We ran r²SCAN+rVV10 on cesium bismuth telluride (CsBiTe2) (R-3m, No. 166) and found that its density ρ is 6.14 g/cc, its E_hull (compound itself excluded from the hull) is -30 meV per atom and its cohesive energy (E_coh) is 2.83 eV per atom.
We ran PBEsol on CoCuSi4 (P4/mmm) and found that its density ρ is 4.88 g/cc and its electronic DOS g(EF) is 0.27 per eV per atom.
We ran r²SCAN+rVV10 on Fr2AgAsBr6 (P4mm, No. 99) and found that its density ρ is 5.56 g/cc and its E_hull (compound itself excluded from the hull) is 13 meV per atom.
We ran r2SCAN on Y2Co3Ir intermetallic (R-3m, No. 166) and found that its density ρ is 9.32 g/cc, its E_hull (compound itself excluded from the hull) is 42 meV per atom, its cohesive energy (E_coh) is 5.29 eV per atom and its electronic DOS g(EF) is 0.45 per eV per atom.
We ran r2SCAN on potassium sodium copper phosphide (KNa2Cu3P2) (R-3m, No. 166) and found that its density ρ is 3.60 g/cc, its E_hull (compound itself excluded from the hull) is -28 meV per atom and its cohesive energy (E_coh) is 3.12 eV per atom.
We ran r²SCAN+rVV10 on BaFeN (P4/nmm) and found that its density ρ is 5.84 g/cc, its E_hull (compound itself excluded from the hull) is 357 meV per atom, its cohesive energy (E_coh) is 4.25 eV per atom and its electronic DOS g(EF) is 0.49 per eV per atom.
When low cristobalite (silica) is calculated with PBEsol, the density ρ is 2.224 g/cc, the mean NN distance is 1.620 Å, the cell length a is 5.049 Å and the min. NN distance for Si is 1.620 Å. Experiment gives it a density of 2.26 g/cm³ (cristobalite, X-ray density, phase in fly ash sintered at 1200 C, X-ray diffraction) and a = 4.97, c = 6.94 Å (low-cristobalite).
When NaB2AsO6 (P43212, No. 96) is calculated with r2SCAN, the density ρ is 3.61 g/cc, the E_hull (compound itself excluded from the hull) is 86 meV per atom and the cohesive energy (E_coh) is 5.36 eV per atom.
We ran r2SCAN on TlAgOF2 (Pnma, No. 62) and found that its density ρ is 8.19 g/cc and its cohesive energy (E_coh) is 3.18 eV per atom.
We ran r²SCAN+rVV10 on Bi2B6O9S3 (P-1, No. 2) and found that its density ρ is 4.32 g/cc, its E_hull (compound itself excluded from the hull) is 61 meV per atom and its cohesive energy (E_coh) is 5.88 eV per atom.
We ran r2SCAN on cesium osmium oxide (Cs2OsO5) (P63/mmc, No. 194) and found that its density ρ is 5.05 g/cc and its cohesive energy (E_coh) is 4.44 eV per atom.
When LiAs4O6Cl (R-3m, No. 166) is calculated with r²SCAN+rVV10, the density ρ is 3.49 g/cc and the cohesive energy (E_coh) is 4.07 eV per atom.
We ran PBEsol on rock-salt SrSe (Fm-3m) (-3.6% biaxial strain in the (001) plane) and found that its density ρ is 4.943 g/cc, its mean NN distance is 2.989 Å, its minimum distance from Se to its nearest neighbors is 2.989 Å, its maximum first-shell bond length around selenium is 3.132 Å and its lattice strain perpendicular to the (001) planes is 1.018 %. As measured, unstrained SrSe (Fm-3m) has a density of 4.54 g/cm³.
We ran PBE on SrGe(BO3)2 (R-3, No. 148) and found that its density ρ is 4.12 g/cc, its E_hull (compound itself excluded from the hull) is 21 meV per atom and its cohesive energy (E_coh) is 6.03 eV per atom.
When Au2XeSe (P4/nmm) is calculated with r²SCAN+D4, the density ρ is 6.78 g/cc and the E_hull (compound itself excluded from the hull) is 106 meV per atom.
We ran r2SCAN on Li2PdSb2 (P21/c) and found that its density ρ is 5.58 g/cc, its E_hull (compound itself excluded from the hull) is 28 meV per atom and its cohesive energy (E_coh) is 3.03 eV per atom.
We ran r²SCAN+rVV10 on PbBi2O6 (P-31m) and found that its density ρ is 8.44 g/cc, its E_hull (compound itself excluded from the hull) is 89 meV per atom and its cohesive energy (E_coh) is 3.85 eV per atom.
When BaFeO3 (P63/mmc) is calculated with r²SCAN+U, the density ρ is 6.13 g/cc, the E_hull (compound itself excluded from the hull) is 28 meV per atom and the electronic DOS g(EF) is 0.08 per eV per atom. As measured, BaFeO3 (perovskite type) has a density of 6.303 g/cm³ (X-ray cell volume).
We ran r²SCAN+rVV10 on Cs2KBiCl6 (P21/c) and found that its density ρ is 3.49 g/cc, its E_hull (compound itself excluded from the hull) is 7 meV per atom and its cohesive energy (E_coh) is 3.24 eV per atom.
We ran r²SCAN+U on Fr9Mn2O2F9 (Imm2, No. 44) and found that its density ρ is 7.31 g/cc and its E_hull (compound itself excluded from the hull) is 104 meV per atom.
We ran r2SCAN on YbNiGeF (P4/nmm, No. 129) and found that its density ρ is 8.70 g/cc and its E_hull (compound itself excluded from the hull) is 33 meV per atom.
When β-molybdenum monoboride (Cmcm, No. 63) is calculated with PBEsol, the density ρ is 8.721 g/cc, the mean NN distance is 2.073 Å, the cell length a is 3.131 Å, the cell length b is 8.461 Å, the c-axis length is 3.070 Å and the average distance from the Mo site to its 7 nearest neighbors is 2.342 Å. As measured, it has a density of 8.4 g/cm³ (β) and a = 3.142, b = 8.496, c = 3.072 Å (on the paper's own axes).
When CdI2-type platinum dioxide is calculated with r²SCAN+rVV10, the density ρ is 11.10 g/cc, the E_hull (compound itself excluded from the hull) is 69 meV per atom and the cohesive energy (E_coh) is 4.54 eV per atom. When it is measured, the density is 10.2 g/cm³.
When molybdenum trichloride (MoCl3) (Pmmn, No. 59) is calculated with r²SCAN+rVV10, the density ρ is 3.43 g/cc, the E_hull (compound itself excluded from the hull) is 13 meV per atom and the cohesive energy (E_coh) is 3.74 eV per atom. Experiment gives MoCl3 (α, C2/m) a density of 3.74 g/cm³.
When lithium thallium oxide (LiTlO) (P3m1, No. 156) is calculated with r2SCAN, the density ρ is 7.76 g/cc, the E_hull (compound itself excluded from the hull) is 112 meV per atom and the cohesive energy (E_coh) is 3.37 eV per atom.
We ran r²SCAN+U+rVV10 on W2I3Cl3 (P-62m, No. 189) and found that its density ρ is 5.25 g/cc and its E_hull (compound itself excluded from the hull) is 55 meV per atom.
We ran r2SCAN on calcium aluminum nitride (CaAl2N2) (P63/mmc, No. 194) and found that its density ρ is 3.16 g/cc and its cohesive energy (E_coh) is 4.92 eV per atom.
When SbOBr (Pmn21) is calculated with r²SCAN+D4, the density ρ is 5.77 g/cc and the E_hull (compound itself excluded from the hull) is 32 meV per atom.
We ran r²SCAN+rVV10 on zinc aluminum sulfide (Zn2Al2S5) (P3m1, No. 156) and found that its density ρ is 3.34 g/cc and its cohesive energy (E_coh) is 3.95 eV per atom.
We ran r²SCAN+rVV10 on beta-tin monosulfide (Cmcm, No. 63) and found that its density ρ is 5.25 g/cc, its E_hull (compound itself excluded from the hull) is 23 meV per atom and its cohesive energy (E_coh) is 3.77 eV per atom. As measured, SnS (Pnma) has a cohesive energy of 682 kJ/mol, or 3.53 eV per atom (heats of formation). As measured, SnS (herzenbergite, GeS type, Pnma) has a density of 5.197 g/cm³ (298 K, X-ray diffraction).
When lead mercury iodide (PbHg2I6) (P1, No. 1) is calculated with optB86b-vdW, the density ρ is 6.15 g/cc.
When ScInSi2Te6 (R3, No. 146) is calculated with r2SCAN, the density ρ is 4.99 g/cc and the cohesive energy (E_coh) is 3.49 eV per atom.